Simulation summary

Formula, Space group, System, Method, Remark, Result, measured
hexagonal TlNiF3, P63/mmc, at 300 K, r2SCAN+U, -, lattice thermal conductivity within one 100 nm grain (a) 1.2 W/(m K); lattice thermal conductivity within one 100 nm grain (b) 1.2 W/(m K); lattice thermal conductivity within one 100 nm grain (c) 1.5 W/(m K), -
ZnCd₂STe₂, P3m1, -, hybrid DFT (HSE06), -, calculated band gap 0.80 eV, -
monoclinic MoO2, P21/c, (010) surface, DFT (r2SCAN), -, surface energy 1.68 J/m², -
Na3Bi2MnSe6, P-1, -, r2SCAN+rVV10, -, electron density of states mass 1.2 m_e; effective density of conduction states at 300 K 3.3e+19 per cm³; distance to the next conduction band of its spin 1.88 eV; distance to the conduction bottom of the other spin 1.62 eV; hole mass 0.96 m_e; hole density of states mass 1.2 m_e, -
La₄GaTeSe₂, P2/m, -, r2SCAN+rVV10, -, mean interband ε2 from 800 to 2500 nm 18, -
P6/mmm TaB2(10-11) on R-3m HgIn(01-12), -, -, r2SCAN+rVV10, -, work of separation 1.45 J/m²; shortest distance across 2.37 Å; contact potential 0.45 eV, -
WP₂O₇, P2₁, -, r2SCAN+U, -, elastic constant (C46) -25.8 GPa, -
DyRhBi, P6̄2m, -, DFT (r2SCAN), -, unscreened plasma energy of free electrons 2.27 eV; least unscreened plasma energy over polarisations 1.97 eV; lowest plasmon 14.65 eV; sunlight absorbed by an opaque piece 51 %; daylight through a 10 nm film 30 %; width of hyperbolic range 0.00 eV, -
MgSc3Pt2, P4/mmm, -, HISS, -, density of states within about 0.2 eV of the Fermi level 0.347 states/eV per atom; shear modulus (Hill average) 55.89 GPa; Young's modulus (Hill average) 140.1 GPa; elastic constant C11 191.1 GPa; elastic constant C12 78.34 GPa; elastic constant C13 59.27 GPa, -
Cu₂SiO₃, Imm2, -, DFT (r2SCAN), -, nearest neighbours (Si–O) 1.62 Å; nearest neighbours (Cu–O) 1.95 Å, -
YWC2, Pnma, electrons, r2SCAN with spin–orbit coupling, "The undoped crystal's own electrons and holes change the coefficient by 10 μV/K or more up to 10²¹ per cm³ at 300 K, up to 10²¹ at 600 K and up to 10²¹ at 900 K, and the second set's often at heavier doping and lower temperature too. Those values, of which some even have their sign reversed, hang on the overlap, and on giving electrons and holes the same relaxation time. r2SCAN can close a real gap. HSE06 gives these bands no gap", Seebeck coefficient at 300 K (doping 1e+20 per cm³) -1 μV/K; Seebeck coefficient at 300 K (doping 1e+21 per cm³) 1 μV/K, -
Mg₁₄AgIn, P4/mmm, -, DFT (r2SCAN), -, "electrons per atom (filled shells, Ag 4d) 9.9; band centre from the Fermi level (filled shells, Ag 4d) -5.17 eV; electrons per atom (filled shells, In 5s) 1.7; band centre from the Fermi level (filled shells, In 5s) -5.75 eV; electrons per atom (filled shells, In 5p) 3.8; band centre from the Fermi level (filled shells, In 5p) -2.73 eV", -
RuCd₂C₆N₆, P3̄1m, "selenium replacing nitrogen, on 1 of 18 sublattice sites", r2SCAN+D3(BJ)-ATM, doubtful: the cell isn't fully relaxed, net spin moment of the cell 1 μB; largest spin moment on one atom 0.428 μB, -
Pt₁₂Cu₃Ga, P4/mmm, -, DFT (r2SCAN), -, field gradient Vzz (Ga) -0.49 ×10²¹ V/m²; field gradient's asymmetry (Ga) 0.00; quadrupole coupling size (Ga) 2.03 MHz; highest NQR line (Ga) 1.02 MHz, -
Ba3CaAu, Pm-3m, 197Au Mössbauer spectrum, DFT (r2SCAN), -, quadrupole splitting (Au) 0.00 mm/s, -
CTe2, Pnma, -, MVS, -, hole mass (harmonic mean over directions) 0.644 m_e, -
Ag₂TaAsO₆, P1̄, -, AM05, -, hole mass (harmonic mean over directions) 2.458 m_e, -
ordered AuTe₀.₅S₀.₅, Cmc2₁, -, DFT (r2SCAN), -, formation energy 0.05 eV per atom, -
BeCdSeTe, Pmm2, +0.5% biaxial strain in the (100) plane, DFT (r2SCAN), -, lowest optical phonon at the zone centre (negative if imaginary) 67.37 cm⁻¹, -
NbMo, C2/m, -, TASK, -, density of states within about 0.2 eV of the Fermi level 0.597 states/eV per atom, -
BaV₈O₂₁, P1̄, -, DFT (r2SCAN), -, energy above hull 9 meV/atom; cohesive energy 5.88 eV/atom; density 3.67 g/cm³, -
caesium tetrachloroaluminate (CsAlCl₄), Pnma, p-type transport, r2SCAN with spin–orbit coupling, "The holes are so heavy that they may hop rather than move in bands, which the calculation assumes", highest power factor over relaxation time (300 K) 7.4 ×10¹⁰ W/(m K² s); highest power factor over relaxation time (600 K) 8.5 ×10¹⁰ W/(m K² s); highest power factor over relaxation time (900 K) 8.9 ×10¹⁰ W/(m K² s), -
Ba₆Te₂Se₃S, C2/m, -, r2SCAN+rVV10, -, "rms displacement at 298 K (Ba, a) 0.109 Å; rms displacement at 298 K (Ba, b) 0.107 Å; rms displacement at 298 K (Ba, c) 0.107 Å; rms displacement at 298 K (Te, a) 0.107 Å; rms displacement at 298 K (Te, b) 0.106 Å; rms displacement at 298 K (Te, c) 0.103 Å", -
Cu₂CdGeTeS₃, Cm, "fluorine replacing tellurium, in the growth limit that most favours this defect", r2SCAN with HSE06 band edges, -, formation energy with Fermi level in mid gap 1.04 eV, -
SrScPd, P4/nmm, -, DFT (r2SCAN), -, formation energy -0.54 eV per atom, -
EuBrCl2, Pm, -, r2SCAN+rVV10, -, "electrons per atom (filled shells, Eu 5d) 1.6; electrons per atom (filled shells, Eu 4f) 6.4; band centre from the Fermi level (filled shells, Eu 4f) -0.98 eV; electrons per atom (filled shells, Br 4p) 5.2; band centre from the Fermi level (filled shells, Br 4p) -1.35 eV; electrons per atom (filled shells, Cl 3p) 5.4", -
ScInO₃, Pnma, n-type carriers, r2SCAN with spin–orbit coupling, -, Seebeck coefficient at 600 K (doping 1e+18 per cm³) -479 μV/K; Seebeck coefficient at 600 K (doping 1e+19 per cm³) -284 μV/K; Seebeck coefficient at 600 K (doping 1e+20 per cm³) -114 μV/K, -
CsTe₄, P2₁/c, -, r2SCAN+rVV10, -, mean electron effective mass 0.68 electron masses, -
Sr₂YAgTe₄, P2/m, -, HLE16, -, hole mass (harmonic mean over directions) 0.626 m_e, -
SrCo₃Ga₂, P6/mmm, -, DFT (r2SCAN), -, unscreened plasma energy of free electrons 4.10 eV; least unscreened plasma energy over polarisations 3.56 eV; lowest plasmon 14.10 eV; plasmonic quality −ε1/ε2 at 633 nm 0.33; sunlight absorbed by an opaque piece 44 %; daylight through a 10 nm film 37 %, -
NaGe₃P₃, Pmc2₁, r²SCAN-relaxed geometry, LC-ωPBE, -, calculated band gap 6.14 eV, "optical gap 2.06 eV (at an unstated temperature, by diffuse reflectance)"
melt-quenched amorphous 32.3Al₂O₃·25.2B₂O₃·31.5SiO₂·11ZnO, -, -, r2SCAN+rVV10, a learned potential made the glass, mean Born charge (Al) 2.72 e; mean Born charge (B) 2.14 e; mean Born charge (O) -1.66 e; mean Born charge (Si) 3.18 e; mean Born charge (Zn) 2.07 e, -